Calculated properties

With DFT (PBEsol), we obtain for ordered Hg0.4Zn0.6Se (R3m) a volume of 25 Å^3/atom. With r2SCAN+D3(BJ)-ATM, we obtain for a neutral indium antisite on the aluminum site (site 4 of 5) in InAl5P2As4 (P1) (24-atom host supercell, chemical potentials taken from the elemental phases) a defect formation enthalpy ΔH_f of 0.6 eV. With r2SCAN+U, we obtain for Cd2CoNpO6 (P2_1/c) a volume of 12 Å^3/atom. Calculations on Fe4IrPdSi2 (P-4m2) with DFT (PBEsol) yield a volume of 12 Å^3/atom. Calculations on YPb2Sb2 (R-3m) with DFT (r2SCAN) yield a volume of 34 Å^3/atom. Calculations on BaLaAgO4 (I4mm) with hybrid DFT (HSE06) yield a volume of 15 Å^3/atom. Calculations on Sc2TiN3 (I4/mmm) with PBEsol with the coupling to phonons yield an electronic specific heat coefficient γ of 4.32 mJ/(mol K²). With DFT (r2SCAN), we obtain for CaCu2 (P6/mmm) a Cu 3d orbital occupancy per atom of 9.9 and an occupied Cu 3d band centre relative to E_F of -3.01 eV. With r2SCAN+rVV10 with HSE06 band edges, we obtain for a Fe3Si (111)/La2O2Se (0001) stack (remark: this method failed a lab check: a barrier's change between two metals on one substrate) a Schottky barrier height for electrons of 1.30 eV and a Schottky barrier height for holes of 1.96 eV. With DFT (r2SCAN), we obtain for La2Ni3AlSn4 (P-4m2) an absorptive part of the interband relative permittivity at 3 eV of 14 and an absorptive part of the interband relative permittivity at 5 eV of 9.4. Calculations on BaCuScS3 (Cmcm) with hybrid DFT (HSE06) yield a computed electronic band gap of 1.8 eV. In experiments on BaCuScS3 (Cmcm), the band gap is 2.06 eV (powder, diffuse reflection spectroscopy). With hybrid DFT (HSE06), we obtain for TaFe4Rh (F-43m) a computed electronic band gap of 0.0 eV.